crystal & space group & case & method & remark & bulk modulus [GPa] & experimental value \\
\hline
WMo2Ru & Fm-3m & - & DFT-PBE & - & 271 & - \\
Ti3SnV2S4 & P-6m2 & no spin & DFT-PBE & - & 135 & - \\
Lu2RhIn8 & P4/mmm & - & DFT-r2SCAN & - & 73 & - \\
GaAlN2 & P3m1 & +1.2% biaxial strain in the (0001) plane & DFT-PBEsol & - & 182 & - \\
Hf2CO & P-3m1 & - & SevenNet-0 (machine-learned potential) & - & 184 & - \\
LaMgIn & P63/mmc & no spin & DFT-r2SCAN & - & 48 & - \\
antifluorite Rb2Se & Fm-3m & - & DFT-PBEsol & - & 15 & - \\
TlBiO2 & C2/c & - & r²SCAN+rVV10 & - & 27 & - \\
2H-SnS2 & P-3m1 & +1% biaxial strain in the (0001) plane & PBE+D3(BJ) & - & 34 & SnS2 (berndtite, P-3m1): bulk modulus = 29 GPa (single crystal, isothermal, linear P-V fit to 5 GPa, static compression) \\
zinc-blende GaP & F-43m & - & PET-OMAD-S (machine-learned potential) & - & 78 & bulk modulus = 88.7 GPa \\
B2PN & P3m1 & - & DFT-r2SCAN & - & 224 & - \\
ScYAlN3 & P3m1 & - & PET-OMAD-S (machine-learned potential) & - & 196 & - \\
WNbGeSi3 & P4mm & - & DFT-PBEsol & - & 198 & - \\
half-Heusler MgCuSn & - & - & DFT-PBEsol & - & 72 & - \\
rocksalt LaP & - & - & PET-OMAD-S (machine-learned potential) & - & 65 & bulk modulus = 67 GPa \\
ZnTe & F-43m & -1% biaxial strain in the (001) plane & DFT-PBEsol & - & 54 & unstrained ZnTe (F-43m): bulk modulus = 51 GPa \\
NbWAlC & P63mc & - & DFT-PBEsol & - & 206 & - \\
Mn & Im-3m & - & PW91 & not the ground state & 247 & Mn (cubic, I-43m): bulk modulus = 125 GPa (293 K, adiabatic) \\
Na2PtH4 & I4/mmm & - & DFT-PBEsol & - & 25 & - \\
NiSiP2 & P-4m2 & - & DFT-r2SCAN & - & 118 & - \\
WGeSi & P4/nmm & - & DFT-PBEsol & - & 208 & - \\
ScInN2 & R3m & - & PET-OMat-S+D3(BJ) (machine-learned potential) & - & 133 & - \\
TaRuPt & I4mm & - & DFT-r2SCAN & - & 249 & - \\
In2AlAs3 & P-3m1 & - & PET-OMAD-S (machine-learned potential) & - & 69 & - \\